Simulation summary

compound & symmetry & case & theory & remark & result & experimental value \\
\hline
monoclinic Sr₃CuAu & C2/m & - & DFT-r2SCAN & - & Im ε_inter at ħω = 0.5 eV 71; Im ε_inter at ħω = 0.75 eV 44; Im ε_inter at ħω = 1 eV 29; Im ε_inter at ħω = 1.25 eV 20; Im ε_inter at ħω = 1.5 eV 15; Im ε_inter at ħω = 2 eV 7.6 & - \\
WSeS & P-3m1 & self-trapped electron & r2SCAN+rVV10 & no self-trapped carrier was found & EST 0.00 eV & - \\
tetragonal TiB & I4₁/amd & - & DFT-r2SCAN & - & bulk modulus 217 GPa & - \\
rhombohedral SnGe₃Te₄ & R3m & at 300 K & r2SCAN+rVV10 & - & lattice heat conductivity 2.3 W m-1 K-1; isotopically pure κph 2.4 W m-1 K-1; lattice thermal conductivity κL for 100 nm grains 2.0 W m-1 K-1; lattice thermal diffusivity (D_lat) 1.7 mm²/s; CV 1.41 MJ/(m³ K); anharmonic phonon linewidth as a percentage of phonon frequency (weighted by heat capacity) 2.1 & - \\
CdI2-type MnI₂ & - & - & DFT-HSE06 & - & high-frequency dielectric constant 4.52; refractive index (RI) 2.13; birefringence 0.185; optical reflectivity at photon energies below Eg 0.130; electronic polarizability 13.1 Å³ per formula unit & - \\
monoclinic WN & Cm & - & DFT-r2SCAN & - & W 5d PDOS at EF (states/eV/W atom) 0.15; N 2p PDOS at EF (states/eV/N atom) 0.039 & - \\
NaCl-type CdS & - & F substitutional on S, in the growth that favours it most & r2SCAN with HSE06 band edges & - & E_form at the VBM (q = +1) -1.16 eV; E_form at the VBM (q = 0) 0.07 eV & - \\
tetragonal La₂YMgC & P4/mmm & - & DFT-r2SCAN & - & formation energy from the elements -0.17 eV/atom & - \\
NaLuS₂(101̄4)/CaF₂(110) interface, coincidence cell 2 & - & - & r2SCAN+rVV10 with HSE06 band edges & - & hole barrier from NaLuS₂ into CaF₂ 4.50 eV; electron barrier from CaF₂ into NaLuS₂ -1.75 eV & - \\
arsenopyrite-type RhSb₂ & - & electron transport & r2SCAN + spin-orbit coupling & The undoped crystal's own electrons and holes change the coefficient by 10 μV/K or more up to 10¹⁹ per cm³ at 300 K, up to 10²⁰ at 600 K and up to 10²⁰ at 900 K, and the second set's often at heavier doping and lower temperature too. Those values hang on the gap, and on giving electrons and holes the same relaxation time. HSE06 gives these bands a gap of 0.14 eV & thermopower at 600 K for a doping level of 1e+18 cm⁻³ -9 uV/K; thermopower at 600 K for a doping level of 1e+19 cm⁻³ -45 uV/K; thermopower at 600 K for a doping level of 1e+20 cm⁻³ -213 uV/K; thermopower at 600 K for a doping level of 1e+21 cm⁻³ -123 uV/K & - \\
La2Ni2GeAs & P-6m2 & - & DFT-HSE06 & without LO-TO splitting & ω_max(Γ) 223 cm⁻¹ & - \\
orthorhombic Hg₂BeTe₃ & Cmc2₁ & electron transport & r2SCAN + spin-orbit coupling & The undoped crystal's own electrons and holes change the coefficient by 10 μV/K or more up to 10¹⁸ per cm³ at 900 K, and the second set's often at heavier doping and lower temperature too. Those values hang on the gap, and on giving electrons and holes the same relaxation time. r2SCAN usually makes a gap too narrow. HSE06 gives these bands a gap of 0.93 eV & maximum PF/τ at 300 K with a Seebeck coefficient of at least 100 μV/K in magnitude 0.99 ×10¹⁰ W/(m K² s); maximum PF/τ at 600 K with a Seebeck coefficient of at least 100 μV/K in magnitude 11 ×10¹⁰ W/(m K² s) & - \\
rhombohedral YSc₃Pd₈Sn₄ & R3̄m & - & DFT-r2SCAN & - & R at λ = 450 nm 33 %; R at λ = 550 nm 42 %; R at λ = 633 nm 54 %; R at λ = 650 nm 56 % & - \\
CaYCuTe2Se & Cmcm & holes & r2SCAN + spin-orbit coupling & The undoped crystal's own electrons and holes change the coefficient by 10 μV/K or more up to 10¹⁹ per cm³ at 900 K, and the second set's often at heavier doping and lower temperature too. Those values hang on the gap, and on giving electrons and holes the same relaxation time. r2SCAN usually makes a gap too narrow. HSE06 gives these bands a gap of 1.01 eV & thermopower at 900 K for a doping level of 1e+18 cm⁻³ 232 uV/K; thermopower at 900 K for a doping level of 1e+19 cm⁻³ 394 uV/K; thermopower at 900 K for a doping level of 1e+20 cm⁻³ 225 uV/K; thermopower at 900 K for a doping level of 1e+21 cm⁻³ 91 uV/K & - \\
hexagonal LaRu₃B₂ & P6/mmm & - & PBEsol+SOC & - & DOS near EF (about ±0.2 eV) 0.693 states/eV per atom & - \\
trigonal HfRh₃Zn₂ & P3̄m1 & - & DFT-r2SCAN & - & worst-axis resistivity scaling figure of merit ρ0 × λ 23.0 ×10⁻¹⁶ Ω m² & - \\
Cl_i at the AlAs/GaAs(001) heterointerface & - & 1.56×10¹⁴ per cm² & DFT-r2SCAN & - & E(solute at interface) − E(solute in bulk AlAs) -0.02 eV; change in the band discontinuities ΔEv and ΔEc (AlAs minus GaAs) 0.08 eV & - \\
orthorhombic GeS₂ & - & - & r2SCANh & - & calculated minimum vertical gap between the valence and conduction bands 3.60 eV & - \\
Bi2Te3-type In₂Te₃ & R3̄m & -2.4% uniaxial strain along [0001] & r2SCAN+D3(BJ) & - & minimum optical phonon frequency ω_min at the Γ point (imaginary modes negative) -26.72 cm⁻¹ & - \\
hexagonal CePt₂Zn & P6₃/mmc & - & DFT-r2SCAN & - & formation energy from the elements -0.97 eV/atom & - \\
triclinic C₁₈H₃₆F₆N₄NiO₆S₄ & P1̄ & - & r2SCAN+rVV10 & - & average volume of fluorine atoms by Bader partitioning 14.6 Å3 & - \\
hexagonal BaPtO₃ & P6₃mc & - & DFT-PBEsol & - & volume per atom 15.4 A^3/atom & - \\
monoclinic Np₂O₄F & C2/m & - & r2SCAN+U & - & volume per atom 13.6 A^3/atom & - \\
Fd-3m La2Hf2O7(110) on Fm-3m Ir(110) & - & - & r2SCAN+rVV10 & an idealized interface; this method failed its lab check & inverse interface capacitance (electronic and ionic response) 2.5 m²/F; excess equivalent oxide thickness Δteq with ions relaxed in the field 0.9 Å & - \\
monoclinic BaSr₃Sn₄O₁₂ & Pm & - & DFT-r2SCAN & - & band gap pressure coefficient 69.9 meV/GPa; calculated ∂Eg/∂(ln V) -11.2 eV; bulk modulus B 160 GPa & - \\
Rh4GaAlSn2 & Pmmm & on the lattice of Co4GaAlSn2 & DFT-HSE06 & - & minimum optical phonon frequency ω_min at the Γ point (imaginary modes negative) -68.99 cm⁻¹ & - \\
CaFeAuSi2 & I-4m2 & - & DFT-r2SCAN & not the ground state; doubtful & volume per atom 17.6 A^3/atom & - \\
orthorhombic YZrZn₁₀ & Pmmm & - & DFT-r2SCAN & - & DOS at EF 0.30 per eV per atom & - \\
monoclinic La₆AsSe₃S₂ & C2/m & - & r2SCAN+rVV10 & - & wavelength of the dip in reflectivity 590 nm; R_min at the reflectivity dip 11 % & - \\
trigonal Hf₂NH & P3m1 & - & DFT-r2SCAN & - & volume per atom 11.9 A^3/atom & - \\
rhombohedral AlTe & R3m & at 6 GPa & r2SCAN+D3(BJ) & - & unit-cell edge length a 3.932 Å; c lattice constant 24.11 Å; calculated density 4.769 g/cm^3; mean nearest-neighbour (NN) spacing 2.547 Å; min. Al–1NN distance 2.487 Å; maximum first-shell Al–neighbour separation r_max 2.609 Å & - \\
hexagonal LiI & - & - & DFT-PBEsol & without LO-TO splitting & ω_max(Γ) 308 cm⁻¹ & LiI (Fm-3m): highest zone-centre phonon 144 cm⁻¹ (film, far-infrared transmission) \\